Calculations on rhombohedral ordered In₀.₅Ga₀.₅N in R3m (uniaxial strain ε = -1.5% along [0001]) with MACE-MPA-0 (machine-learned potential) yield a volume of 13.7 Å³ per atom.
Calculations on orthorhombic CsMnSe₃Sm in Cmcm with DFT (PBE) yield a volume of 32.4 Å³ per atom. When CsMnSe3Sm (Cmcm) is measured, the volume is 31.32 Å³/atom (153 K, diffraction).
With PET-MAD-S 1.6 (machine-learned potential), we obtain for Al2PSb in P3m1 (at 2 GPa) a volume of 24.1 Å³ per atom.
With DFT (r2SCAN), we obtain for CsCl-type RuSc a volume of 16.3 Å³ per atom. In the lab, RuSc (Pm-3m) shows a volume of 16.43 Å³/atom (diffraction).
Calculations on hexagonal CuGeZr in P6₃/mmc with DFT (r2SCAN) yield a volume of 16.3 Å³ per atom.
With r²SCAN+rVV10, we obtain for HgSb2S4 in C2/m a volume of 25.1 Å³ per atom.
Calculations on infinite-layer FeO₂Sr with DFT (r2SCAN) yield a volume of 13.7 Å³ per atom. Experiment gives FeO2Sr (P4/mmm) a volume of 13.84 Å³/atom (diffraction).
Calculations on orthorhombic CaGeI₄ in Pmma with optB86b-vdW yield a volume of 37.9 Å³ per atom.